First-principles data

At the r²SCAN shifted to the HSE06 gap level, Dion–Jacobson layered perovskite CsLaNb<sub>2</sub>O<sub>7</sub> shows an ordinary refractive index at 589 nm of 2.07 and a refractive index along the c axis at 589 nm of 2.11. According to r2SCAN, La2Pd2Al (space group P4/mbm) has a La 5d PDOS at E<sub>F</sub> (states/eV/La atom) of 0.71, a La 4f PDOS at E<sub>F</sub> (states/eV/La atom) of 0.10, a Pd 4d PDOS at E<sub>F</sub> (states/eV/Pd atom) of 0.13 and an Al 3p PDOS at E<sub>F</sub> (states/eV/Al atom) of 0.75. According to r2SCAN, Mg<sub>8</sub>Pd<sub>2</sub>Cu (space group #12) has a Bader volume averaged over Mg sites of 7.8 Å^3, a Bader volume averaged over Pd sites of 48.7 Å^3 and a Bader volume averaged over Cu sites of 45.2 Å^3. According to B3LYP+SOC, Cd2Sn2AsP2Sb (space group C2) has a computed lowest direct band-gap energy E<sub>dir</sub> of 0.438 eV. According to r2SCAN, ScMgCu<sub>2</sub> (space group #225) has an Im ε<sub>inter</sub> at ħω = 3 eV of 9.3 and an Im ε<sub>inter</sub> at ħω = 5 eV of 8.2. According to the study of a defect (r²SCAN, along one configuration coordinate), Cu on Mg's site in MgB7 (space group Imma) has a FWHM of the defect emission band at 300 K of 0.36 eV and a Huang-Rhys factor of the defect of 4.3. According to r2SCAN, the neutral v<sub>Mn</sub> defect in MnRu<sub>2</sub>As (space group #123) (32 atoms/cell) has a mean density of states in a window of roughly ±0.4 eV centred on E<sub>F</sub> of 0.554 states/eV per atom, a spin polarization near the Fermi level of 53.25 %, a total spin magnetic moment of the cell of 24.21 μB and a maximum local spin moment of 3.637 μB. At the r²SCAN+rVV10 level, Pnma YAlO3(100) on Ia-3 Ho2O3(110), fit 2 shows a work of separation of 1.90 J m-2, a shortest film–substrate distance of 2.18 Å and an interface dipole potential step ΔV of 1.24 eV. According to r²SCAN+rVV10, ZnO (10-10) (P6<sub>3</sub>mc)/Zn<sub>2</sub>SnO<sub>4</sub> (101) (Imma) [spinel (111)] has a work of separation of 1.86 J m-2, a shortest film–substrate distance of 1.86 Å and an interface dipole potential step ΔV of 0.599 eV. According to r2SCAN, La<sub>3</sub>Si<sub>2</sub>O<sub>7</sub>Cl<sub>3</sub> (space group #4) (remark: signs depend on the cell's orientation) has a piezoelectric constant e<sub>34</sub> of -0.27 C m⁻² and a piezoelectric constant e<sub>36</sub> of 0.16 C m⁻². According to MACE-MPA-0+D3(BJ) (machine-learned potential), InGa<sub>6</sub>N<sub>7</sub> (space group #146) has an atomic volume of 11.9 Å³/atom. At the r2SCAN level, Fe<sub>6</sub>Pd<sub>5</sub>Pt (space group #71) shows an average QTAIM charge of Fe of 0.61 e, an average QTAIM charge of Pd of -0.55 e and an average QTAIM charge of Pt of -0.95 e. According to r2SCAN, Mn5S6 (space group P-31c) has a largest spin magnetic moment in an atom-centered sphere of 4.11 μB and an energy of the lowest competing magnetic order relative to the lowest altermagnetic order of -25 meV per magnetic atom. At the r2SCAN level, ThNi2P2 (space group Pnma) shows an average QTAIM charge of Th of 1.94 e, an average QTAIM charge of Ni of -0.08 e and an average QTAIM charge of P of -0.89 e. At the r²SCAN+rVV10 and r²SCAN level, K3InP2 (space group Ibam) shows an average energy of the polar longitudinal-optic modes of 25 meV. According to r2SCAN, Ti3IrTe6 (space group R-3) has a C11 of 98.9 GPa, a C12 of 23.1 GPa, a C13 of 39.9 GPa, a C33 of 103 GPa, a C44 of 53.9 GPa and a C14 of -1.2 GPa. According to LDA, Li<sub>6</sub>PO<sub>5</sub>I (space group #216) (biaxial ε<sub>∥</sub> = +3%, (001) plane) has a directionally averaged hole effective mass (harmonic mean) of 2.739 m_0. At the r2SCAN level, Y<sub>6</sub>C<sub>2</sub>TeS<sub>3</sub> (space group #12) (remark: metallic, and in good metals electrons carry most of the heat) shows a ratio of bulk to shear moduli (K/G) of 1.53, a P-wave velocity V<sub>P</sub> of 5.72 km s⁻¹, a shear-wave speed c<sub>s</sub> of 3.38 km s⁻¹, a v<sub>m</sub> of 3.75 km s⁻¹, a Debye characteristic temperature of 403 K and a glass limit of κ<sub>lat</sub> of 0.91 W/m·K. At the r2SCAN level, Na<sub>2</sub>ZnHfSeS<sub>3</sub> (space group #8) shows an ε<sub>s</sub> of 7.2. According to PBEsol, GaAl2Sb3 (space group C222) has a lowest q = 0 optical phonon frequency ν<sub>opt</sub> (minus sign if imaginary) of 54.91 1/cm, a mean κ<sub>lat</sub> (T = 300 K) of 29.11 W/m·K and an isotopically pure lattice thermal conductivity κ<sub>pure</sub> at 300 K, averaged over x, y and z of 29.62 W/m·K. According to r²SCAN+rVV10, GaO<sub>2</sub>H (100) (Pnma)/HgCdTe<sub>2</sub> (001) (P-4m2) [zincblende (100)] has a work of separation of 0.344 J m-2, a shortest film–substrate distance of 2.66 Å and an interface dipole potential step ΔV of -0.0431 eV. According to HSE06, Ba<sub>2</sub>VO(PO<sub>4</sub>)<sub>2</sub> (space group #15) has an ε<sub>∞</sub> of 2.81, a real part of the refractive index of 1.68, a birefringence of 0.037, a below-gap reflectance of 0.064 and an optical polarizability of 19.2 Å³ per formula unit. At the r2SCAN level, Ta<sub>4</sub>V<sub>3</sub>Rh (space group #123) shows an average QTAIM charge of Ta of 0.18 e, an average QTAIM charge of V of 0.32 e and an average QTAIM charge of Rh of -1.68 e. According to r2SCAN, anatase-type SnO2 (space group I41/amd) has an incompressibility of 166 GPa. In the lab, SnO2 (P42/mnm) shows a bulk modulus of 212.3 GPa (single crystal, 298 K, ultrasonic pulse superposition).